First-principles data

Crystal & Space group & System & observed & Functional & Remark & Result \\
\hline
In$_{2}$SeS & - & atomically thin sheet, bilayer, parallel stacking, Se over S & - & PBE+D3(BJ) & - & binding energy of the two layers 0.185 J/m² \\
SrLu$_{2}$Al$_{2}$O$_{7}$ & Ima2, no. 46 & - & - & r2SCAN & - & density 5.92 g/cm³; energy above competing phases 98 meV/atom; cohesive energy 6.58 eV/atom \\
MoB$_{2}$O$_{6}$ & Pmn2$_{1}$, no. 31 & - & - & PET-MAD, quasi-harmonic to first order (on a structure that the potential relaxed and DFT didn't) & - & mean linear thermal expansion at 300 K by a learned potential 33.7 10⁻⁶/K; thermal expansion along a at 300 K by a learned potential 72.5 10⁻⁶/K; thermal expansion along b at 300 K by a learned potential 7.9 10⁻⁶/K; thermal expansion along c at 300 K by a learned potential 20.7 10⁻⁶/K \\
BNO4 & I-4 & - & - & PET-OMAD-S (machine-learned potential) & - & bulk modulus 123 GPa \\
3C-SiC & F-43m & +1.5% uniaxial strain along [111] & - & Vashishta (force field) & - & energy relative to the unstrained cell 2.461 meV/atom; uniaxial stress, positive in tension 5.093 GPa \\
Be(OH)$_{2}$ & P2$_{1}$2$_{1}$2$_{1}$, no. 19 & gap: G0W0, wavelength: 157, thickness: 500 & - & r2SCAN+rVV10 & - & calculated Kane energy of the transition across the least direct gap 0.00 eV \\
La$_{2}$ZnSi$_{2}$ & P6$_{3}$/mmc, no. 194 & - & - & r2SCAN & - & calculated band gap 0.00 eV \\
KIr$_{2}$Ge$_{2}$ & I4/mmm, no. 139 & - & - & PBEsol & - & density 9.89 g/cm³; states at Fermi level 0.42 per eV per atom \\
Hf$_{3}$ZrCN$_{3}$ & Pm-3m, no. 221 & - & - & r2SCAN, from the optical spectrum & - & plasma energy of the free electrons 7.43 eV \\
LiHgN & F-43m, no. 216 & - & - & LDA & - & formation energy 0.14 eV/atom \\
FeO(OH) & P1, no. 1 & - & FeO(OH) (goethite, Pnma): density = 4.3 g/cm³ (specific gravity) & r2SCAN & - & density 4.03 g/cm³; energy above competing phases 62 meV/atom; cohesive energy 4.55 eV/atom \\
Sr$_{3}$V$_{2}$H$_{2}$O$_{5}$ & Immm, no. 71 & - & - & r2SCAN & - & calculated least direct gap 0.81 eV \\
Mg$_{2}$TeS & I-42d, no. 122 & - & - & DD-RSH-CAM with spin-orbit coupling & - & calculated excess of the least direct gap over the band gap by DD-RSH-CAM 0.00 eV \\
YB$_{4}$ & P4/mbm, no. 127 & - & - & PBE & - & magnetic moment 0.00 μB/atom \\
RbScSiO4 & I-4 & - & - & r2SCAN & - & electronic permittivity by r2SCAN 2.48 \\
Dy2Hg2Sn & P4/mbm & - & - & a learned potential, quasi-harmonic to first order, on a structure that the potential relaxed and DFT didn't & - & mean linear thermal expansion at 300 K by a learned potential 16.2 10⁻⁶/K; mean Grüneisen parameter at 300 K by a learned potential 2.18; thermal pressure coefficient at 300 K by a learned potential 3.58 MPa/K; thermal expansion along a at 300 K by a learned potential 23.8 10⁻⁶/K; thermal expansion along b at 300 K by a learned potential 23.8 10⁻⁶/K; thermal expansion along c at 300 K by a learned potential 0.9 10⁻⁶/K \\
wurtzite AlN & P63mc & +1% biaxial strain in the (10-10) plane, other dimensions held & - & PBEsol & - & electron effective mass 0.29 m_e \\
ilmenite-type ZnSiO$_{3}$ & - & - & ZnSiO3 (C2/c): volume = 11.05 Å³/atom (diffraction) & r2SCAN & - & volume 9.0 Å³/atom \\
sphalerite (ZnS) & - & - & longitudinal speed of sound = 5.31 km/s (sphalerite, mean value for mineral), transverse speed of sound = 2.776 km/s (295 K, Voigt-Reuss-Hill average of measured elastic constants), Debye temperature = 315 K (zincblende) & PET-OMAD-S (machine-learned potential) & - & longitudinal speed of sound in a polycrystal 5.344 km/s; transverse speed of sound in a polycrystal 2.814 km/s; elastic Debye temperature 349.7 K \\
SiP$_{2}$ & Pnnm, no. 58 & - & - & r2SCAN & - & formation energy -0.11 eV/atom \\
YAgOSe & P4/nmm, no. 129 & - & - & r2SCAN & - & formation energy -2.16 eV/atom \\
Sr$_{2}$ScUO$_{6}$ & Fm-3m, no. 225 & - & - & r2SCAN & - & volume 14.8 Å³/atom \\
wurtzite GaN & P6$_{3}$mc, no. 186 & under uniaxial strain of -3% in the [0001] direction & - & PET-OMat-S (machine-learned potential) & - & energy relative to the unstrained cell 11.62 meV/atom; uniaxial stress, positive in tension -10.23 GPa \\
Th2Ti2Sb2O3 & I4/mmm & - & - & r2SCAN & - & density 8.59 g/cm³; energy above competing phases 93 meV/atom; cohesive energy 6.23 eV/atom; states at Fermi level 0.56 per eV per atom \\
LiAuF$_{2}$ & R-3m, no. 166 & - & - & r2SCAN & - & density 8.42 g/cm³; energy above competing phases 22 meV/atom; cohesive energy 3.68 eV/atom \\
NbNS & P2$_{1}$/m, no. 11 & - & - & r2SCAN+rVV10 & without LO-TO splitting & highest zone-center phonon 685 cm-1 \\
ScInSiGeO$_{7}$ & P1, no. 1 & H$_\text{i}$[0] defect, 33-atom cell, chemical potentials of the pure elements & - & r2SCAN+rVV10 & - & formation energy 1.71 eV \\
Ba$_{2}$SbBSe$_{5}$ & C2, no. 5 & - & - & r2SCAN+rVV10 & - & volume 31.5 Å³/atom \\
LaBiFe$_{2}$O$_{6}$ & R32, no. 155 & biaxially strained by -0.8% in the (0001) plane & - & PBEsol & - & density of states within about 0.2 eV of the Fermi level 0.557 states/eV per atom; spin polarisation near the Fermi level -63.29 %; largest spin moment on one atom 2.610 μB; energy relative to the unstrained cell 1.422 meV/atom; mean in-plane stress, positive in tension -2.292 GPa \\
Ba$_{2}$PdSiC$_{6}$ & P-6m2, no. 187 & - & - & r2SCAN & - & share of sunlight that a flat surface absorbs 44 %; plasmonic quality −ε1/ε2 at 633 nm 1.02; reflectance at 633 nm 55 %; transmittance of daylight through a film 10 nm thick 61 %; contrast of the reflectance between polarisations at 633 nm 51 points \\
(10-14) LaThN$_{2}$ surface & R-3m, no. 166 & - & - & PBE & - & surface energy 0.84 J/m2 \\
B1 YN & - & - & volume = 14.65 Å³/atom (diffraction) & HSE06 & - & volume 14.6 Å³/atom \\